DFT results

- MnCu4Se4 (No. 121), pH: 0: a Pourbaix diagram (r2SCAN+rVV10, with tabulated energies of ions and oxides) Pourbaix decomposition energy at pH 0 and 0 V 0.14 eV atom⁻¹, atomic fraction lost to dissolution or gas evolution at pH 0 and 0 V (excluding O and H) 26 %, Pilling–Bedworth ratio for the O-containing solids formed at pH 0 and 0 V 0.0